Calculated properties

According to DFT (r2SCAN), Ga7Rb (R-3m, No. 166) has a ⟨q_Bader⟩(Rb) of 0.76 e and a ⟨q_Bader⟩(Ga) of -0.11 e.

According to hybrid DFT (HSE06), CuCr5Se8 (F-43m) (+2.4% biaxial strain in the (001) plane, other dimensions held) has a magnetic moment per atom of 1.07 Bohr magnetons per atom.

At the HSE06+D3(BJ) level, C2Cl3N (P21/c) (at 1.5 GPa) shows a calculated direct gap Eg,dir of 5.883 eV.

According to DFT (LDA), CuFPSr (P4/nmm, No. 129) (on the lattice of SrCuAsF) has a calculated bandgap of 0.00 eV.

According to DFT (r2SCAN), GeIr3Y2 (R-3m, No. 166) has a Ge 4p electron count per atom (filled states) of 2.8 and a centroid of the occupied Ge 4p PDOS (EF = 0) of -4.42 eV.

At the DFT (LDA) level, AsRbZn (P4/nmm, No. 129) (on the lattice of KZnAs) shows a DOS near EF (about ±0.2 eV) of 0.059 states/eV per atom.

According to DFT (r2SCAN), Y2Sc3Si4 (P21/c) has an abs. cross section per particle volume (small sphere in water, 400–700 nm) of 16 μm²/μm³ and an abs. cross section per particle volume (small sphere in water, 700–1350 nm) of 5.6 μm²/μm³.

According to DFT-PBEsol, LaRh2TiZn (I-4m2, No. 119) has an average volume per atom of 18.4 Å3/atom.

At the SevenNet-l3i5 (machine-learned potential) level, BaBiHMg (P4/nmm, No. 129) shows an arithmetic mean of the Voigt and Reuss shear moduli of 12.82 GPa, a Young's modulus (Voigt–Reuss–Hill average) of 33.73 GPa, a C11 of 56.00 GPa, a C12 of 18.86 GPa, a C13 of 21.79 GPa and a C33 of 40.29 GPa.

At the r2SCAN and r2SCAN+rVV10 level, InPSSe3 (P1, No. 1) (remark: signs depend on the cell's orientation) shows an electro-optical coefficient r42 of 4.03 pm/V, an electro-optical coefficient r11 of 1.94 pm/V, an electro-optical coefficient r53 of 1.72 pm/V, an electro-optical coefficient r31 of 1.59 pm/V, an electro-optical coefficient r22 of 1.21 pm/V and an electro-optical coefficient r12 of -0.97 pm/V.

According to an estimate of Ce³⁺'s light (PBEsol ΔSCF and a learned potential's force constants), Ca3MgHfSi3O12 (Ia-3) has a Ce(III) luminescence Stokes shift (est.) of 0.27 eV and an estimated spectral width of each of the two luminescence bands of trivalent cerium at 300 K of 221 meV.

According to DFT (r2SCAN), the (001) face of AgCaYZn (P4mm, No. 99) (Ca termination above Zn) has a work function of 3.16 eV.

According to r2SCAN+rVV10, Fd-3m LaRu2(100) on Fm-3m BaTe(100) (remark: this method failed a lab check: work of separation) has a W_sep of 1.13 J m⁻².

At the r2SCAN shifted to the HSE06 gap level, SrCuAs (I41md) shows a static index of refraction (electronic only) of 3.37, a clamped-ion dielectric permittivity ε(∞) of 11.3, a n at 589 nm of 4.52, a long-wavelength refractive-index anisotropy of 0.412, an optical anisotropy Δn (589 nm) of 1.540 and a threshold energy for direct absorption of 1 per micrometer of 0.89 eV.

At the hybrid DFT (HSE06) level, Al6S2OSe6 (Imm2) shows a calculated bandgap of 3.84 eV.

At the DFT (r2SCAN) level, AsGaO3 (Cm, No. 8) shows a magnitude of the As quadrupole coupling constant of 215 MHz and an As NQR frequency ν_NQR (highest line) of 108 MHz.